{"formula": "cubic strontium monosulfide (SrS)", "sg": "Pm3̄m", "experiment": "SrS (NaCl type, Fm-3m): zone-centre TO phonon 194 cm⁻¹; SrS (cubic, Fm-3m): standard entropy 68.2 J/(mol K) (298 K)", "xc": "r2SCAN, harmonic", "r2SCAN vibrational entropy at 298 K [J/(mol K)]": 77.2, "lowest wavenumber of the cell-doubling phonons calculated with r2SCAN (negative if imaginary) [cm-1]": 14, "r2SCAN frequency of the highest-lying Γ phonon before the LO-TO correction [cm-1]": 125, "mode-averaged phonon frequency ω_avg from the r2SCAN meta-GGA [cm-1]": 140, "zero-point vibrational energy (ZPVE) from the r2SCAN meta-GGA [meV atom⁻¹]": 26.0, "r2SCAN most negative phonon frequency (0 if no imaginary modes) [cm-1]": 0}
{"formula": "hexagonal BaPtSb", "sg": "P6̄m2", "experiment": "Sommerfeld coefficient 6.87 mJ/(mol K²) (by heat capacity, on single crystals)", "xc": "PBEsol with the coupling to phonons, with spin-orbit coupling", "Sommerfeld constant γ calculated with spin-orbit interaction [mJ/(mol K²)]": 10.06}
{"formula": "rock-salt stannous telluride (SnTe)", "experiment": "linear thermal expansion coefficient 21.3 10⁻⁶/K (298 K), heat capacity 51.5 J/(mol K) (298.15 K), standard entropy 101.3 J/(mol K) (298 K)", "xc": "DFT (PBEsol)", "average linear thermal expansion coefficient at 300 K [10⁻⁶/K]": 18.39, "Grüneisen parameter at 300 K": 2.018, "Cp at 300 K [J/(mol K)]": 50.86, "entropy S at T = 298.15 K [J/(mol K)]": 99.88}
{"formula": "B31 manganese monophosphide", "case": "j: 0.38, double counting: fixed, kelvin: 600", "experiment": "MnP (Pnma): band gap 0 eV (a metal, no gap), Sommerfeld coefficient 8.3 mJ/(mol K²) (roughly)", "xc": "PBEsol+DMFT at 600 K with J = 0.38 eV and a fixed double counting, paramagnetic", "charge gap of the paramagnetic DMFT solution [eV]": 0.0, "DMFT mass enhancement": 1.4, "linear specific-heat coefficient γ (DMFT, per f.u.) [mJ/(mol K²)]": 8.2, "DMFT long-time local moment along one axis in the paramagnetic state, maximum over sites [μB]": 0.4, "maximum root-mean-square z component of the instantaneous local moment in DMFT [μB]": 1.78}
{"formula": "NbOTe", "sg": "P4/nmm", "xc": "PET-OMat, harmonic (on a structure that the potential relaxed and DFT didn't)", "edge ratio ν_high/ν_low of the lowest-lying vibrational band gap predicted by an ML potential (1 for a gapless spectrum)": 1, "EZP (ML potential) [meV atom⁻¹]": 45.6, "vibrational entropy at 298 K from a machine-learning potential [J/(mol K)]": 86.1, "harmonic heat capacity at 298 K by a learned potential [J/(mol K)]": 64.5}
{"formula": "cubic LiCo₂Ge", "sg": "Fm3̄m", "xc": "PBEsol, harmonic, at constant volume", "constant-volume heat capacity at 298 K (PBEsol, harmonic approximation) [J/(mol K)]": 84.4}
{"formula": "hexagonal Na₂Mo₃As₃", "sg": "P6̄m2", "xc": "PBEsol, quasi-harmonic to first order, at constant pressure, with the electrons' part, if any", "heat capacity at constant pressure at 300 K by PBEsol [J/(mol K)]": 196.0}
{"formula": "Zr8H9", "sg": "F-43m", "xc": "a learned potential, harmonic, on a structure that the potential relaxed and DFT didn't", "edge ratio ν_high/ν_low of the lowest-lying vibrational band gap predicted by an ML potential (1 for a gapless spectrum)": 4.91, "EZP (ML potential) [meV atom⁻¹]": 127.9, "vibrational entropy at 298 K from a machine-learning potential [J/(mol K)]": 313}
{"formula": "Ca3Ga3SnGe2H3", "sg": "R3", "xc": "DFT (PBEsol)", "average linear thermal expansion coefficient at 300 K [10⁻⁶/K]": 16.38, "Grüneisen parameter at 300 K": 1.311, "Cp at 300 K [J/(mol K)]": 241.1, "entropy S at T = 298.15 K [J/(mol K)]": 338.4}
{"formula": "Sr2TeS", "sg": "P4/mmm", "xc": "PET-OMAD-S (machine-learned potential)", "average linear thermal expansion coefficient at 300 K [10⁻⁶/K]": 19.20, "Grüneisen parameter at 300 K": 1.993, "Cp at 300 K [J/(mol K)]": 100.20, "entropy S at T = 298.15 K [J/(mol K)]": 168.88}